Computed values

r2SCAN+rVV10 gives CsMn4AsSe3 [No. 38] a volume of 29 Å³ per atom.
r2SCAN predicts that KScSe2 [No. 166] has an electronic permittivity of 5.82.
r2SCAN predicts that Li4Ge [No. 198] has a net magnetic moment of 0.0 μB per atom.
r2SCAN+U gives Ba2FeO4 [No. 14] a net magnetic moment of 0.0 μB per atom.
PBEsol gives Ag2H [P-3m1] a density of 9.945 g/cm³, a mean distance to the nearest neighbour of 2.119 Å, a lattice constant a of 2.920 Å, a lattice constant c of 4.901 Å and a mean distance from the H site to its 6 nearest neighbours of 2.119 Å.
PBE predicts that AgBaSmTe3 [No. 63] (nonmagnetic calculation) has a formation energy of -1.3 eV per atom.
r2SCAN predicts that hcp scandium [No. 194] (under 3 GPa) has a resistivity from phonons at 300 K (in the basal plane) of 82.34 μΩ cm, a resistivity from phonons at 300 K (along c) of 32.89 μΩ cm, an electron-phonon coupling constant λ of 0.668 and an electrons' mean free path at 300 K of 1.835 nm. As measured, Sc (P63/mmc) at ambient pressure has a resistivity of 70.9 μΩ cm (in the basal plane, 295 K, handbook value). As measured, Sc (α, hcp, P63/mmc) at ambient pressure has a resistivity of 28.7 μΩ cm (along c, 298 K).
r2SCAN gives RbNi2Se2 [I4/mmm] a density of 5.63 g/cm³, an energy above competing phases of 54 meV/atom, a cohesive energy of 3.65 eV/atom and a states at Fermi level of 0.62 per eV per atom.
r2SCAN predicts that LuBS3 [No. 33] has a density of 5.06 g/cm³, an energy above competing phases of 71 meV/atom and a cohesive energy of 5.21 eV/atom.
RPBE predicts that Cu2O [Pn-3m] (-0.5% biaxial strain in the (001) plane) has a hole mass (harmonic mean over directions) of 0.362 m_e. Experiment gives unstrained Cu2O (Pn-3m) a hole mass of 0.58 m_e (cyclotron resonance).
r2SCAN gives Hf9Re4Se [No. 194] a density of 14.55 g/cm³, an energy above competing phases of -15 meV/atom, a cohesive energy of 6.86 eV/atom and a states at Fermi level of 0.60 per eV per atom.
r2SCAN gives ScVNi2Sb2 [No. 122] a formation energy of -0.6 eV per atom.
r2SCAN gives NaLi2(N3)3 [No. 167] a volume of 12 Å³ per atom.
PBEsol predicts that In3GaBi4 [No. 25] (+2.4% equibiaxial strain in (100)) has a lattice constant a of 4.703 Å, a lattice constant b of 9.906 Å, a lattice constant c of 4.943 Å, a density of 9.015 g/cm³, a mean distance to the nearest neighbour of 3.066 Å and a shortest distance from Bi to its first shell of neighbours of 3.035 Å.
PET-OMAD-S (machine-learned potential) predicts that WRuSi [No. 216] has a volume of 16 Å³ per atom.
PBE gives TlGeCl3 [No. 148] a calculated band gap of 3.7 eV.
SevenNet-l3i5 (machine-learned potential) predicts that Hg4CI4 [No. 139] (remark: without LO-TO splitting) has a highest zone-center phonon frequency of 429 cm⁻¹.
r2SCAN+U gives double perovskite Ca2CrTaO6 a volume of 11 Å³ per atom.
r2SCAN gives Ca3Ru6Al2Ge4 [No. 139] a density of 6.48 g/cm³, a cohesive energy of 4.91 eV/atom and a states at Fermi level of 0.49 per eV per atom.
r2SCAN predicts that SrAgSb [P63/mmc] (no spin) has a density of 6.14 g/cm³ and a cohesive energy of 3.28 eV/atom.
r2SCAN+rVV10 gives orthorhombic palladium diselenide a density of 6.69 g/cm³, an energy above competing phases of 9 meV/atom and a cohesive energy of 3.60 eV/atom. When it is measured, the density is 6.77 g/cm³ (distorted pyrite-type orthorhombic).
MS2 predicts that a two-dimensional (2D) nanosheet of Bi2SeTe2 (2L, θ = 180°, Te atop Se) (remark: doubtful) has an ionization potential of 5.9 eV.
PBEsol predicts that K2MgPd2 [No. 129] has a density of 3.14 g/cm³ and a states at Fermi level of 0.47 per eV per atom.
PBE+D3(BJ) gives a two-dimensional (2D) nanosheet of SnPt3S2Se6 [No. 10] (2 ML) a cleavage energy of 0.5 J/m².